As measured, LiOsF6 (R-3, hexagonal axes, 24 atoms per cell, 299 K, synchrotron powder XRD) is found to have a volume of the unit cell of 307.3 Å³.

Ho7Te2Au2 (C2/m, 44 atoms per cell, 273 K, diffraction) was studied experimentally, and its volume of the unit cell equals 1186 Å³.